Calculated properties

[DFT (r2SCAN)] Ca2AsCl [R-3m]: mass density = 2.97 g/cm^3, atomization energy per atom = 4.01 eV atom⁻¹
[r2SCAN+U] LiCoPO4 [Pna21]: magnetization M = 0.00 μB/atom; vs experiment: LiCoPO4 (olivine, orthorhombic, Pnma): saturation moment per atom 0.5143 μB (along b, pulsed-field magnetization)
[DFT (PBEsol)] NaCl-type YS: a-axis length = 5.458 Å, mass density = 4.942 g/cm^3, mean nearest-neighbour (NN) spacing = 2.729 Å; vs experiment: a = 5.466 Å (NaCl type), density 4.95 g/cm³
[r2SCAN+rVV10, from the elastic constants] K2Te7 [R-3]: v_L (polycrystal) = 2.63 km/s, transverse elastic wave velocity v_t of the polycrystalline material = 1.39 km/s, Debye temperature (T_D) derived from the elastic tensor = 139 K
[hybrid DFT (HSE06)] Cu2ZnB2S5 [C2]: computed minimum direct energy gap = 2.43 eV, mass density = 3.61 g/cm^3, energy relative to competing phases = 92 meV/atom
[r2SCAN+rVV10] NaAlTe2 [Fdd2]: mass density = 4.02 g/cm^3, energy relative to competing phases = 6 meV/atom, atomization energy per atom = 3.28 eV atom⁻¹
[r2SCAN+rVV10] YZrBi [I4/mmm]: mass density = 8.20 g/cm^3, atomization energy per atom = 5.00 eV atom⁻¹, density of states at the Fermi energy = 0.84 per eV per atom
[r2SCAN+rVV10] LiMgN [R-3m]: atomic volume = 10.3 Å3/atom
[DFT (r2SCAN)] Ti2(CN2)N2 [P-3m1]: high-frequency relative permittivity = 9.13
[DFT (PBEsol)] BaAl3Sn [I4mm], wavelength: 633, thickness: 10: lowest principal plasma energy = 2.83 eV, reflectance at 633 nm = 63 %, Q_LSP (−ε′/ε″) at 633 nm = 0.09, L* value = 84, redness (a*) = 0.00, b* component in CIE L*a*b* color space = -1
[DFT (r2SCAN)] Ca2HfZrO6 [Fm-3m], at 3 GPa: m_e* = 0.52 m₀
[a symmetry test for piezoelectricity] Na3CoH6 [R-3]: maximum piezoelectric energy-harvesting FOM (e31,f)²/(ε_0ε_r) = 0.0 GPa, d_h = 0.0 pC/N, maximum shear piezoelectric coefficient = 0.0 pC/N, k²_max (thickness-shear mode) = 0.0 %